{"formula": "monoclinic FeOsO4", "sg": "P2/c", "xc": "r2SCAN+U", "magnetisation [T]": 0.37, "lead of parallel spins over the best other order [meV per magnetic atom]": 10.7}
{"formula": "tetragonal FeAl", "sg": "P4/mmm", "xc": "r2SCAN meta-GGA", "magnetisation [T]": 0.00, "size of the spin polarisation at Fermi level [%]": 0.0, "lead of parallel spins over the best other order [meV per magnetic atom]": -179.3}
{"formula": "delafossite CuFeO2", "xc": "r2SCAN+U", "magnetisation [T]": 0.00, "lead of parallel spins over the best other order [meV per magnetic atom]": -10, "measured": "saturation moment per atom = 1.25 μB (delafossite, rhombohedral, powder, in a saturating field, 8 K, pulsed-field magnetization)"}
{"formula": "rhombohedral FeCrO3", "sg": "R3c", "xc": "HSE06 hybrid DFT", "magnetisation [T]": 0.00}